When TlInS2-II is calculated with r2SCAN+rVV10, the V/N is 24 A^3/atom. In experiments on it, the volume is 23.39 Å³/atom (diffraction).
When C6H2F2N2O (No. 19) is calculated with rVV10 (remark: doubtful), the reciprocal of the direction-averaged inverse hole effective mass is 7.857 m_0.
We ran diffusion Monte Carlo on cohesion (with LDA's fixed nodes, against r2SCAN) on BN (No. 194) and found that its DMC correction to the cohesive energy is -0.05 eV atom⁻¹.
We ran r2SCAN+D3(BJ)+SOC on the (010) AgCdInS3 surface (No. 8) (6.1 Å film) (remark: doubtful: it includes the strain energy of another functional's geometry) and found that its γ_surf is 0.6 J m-2.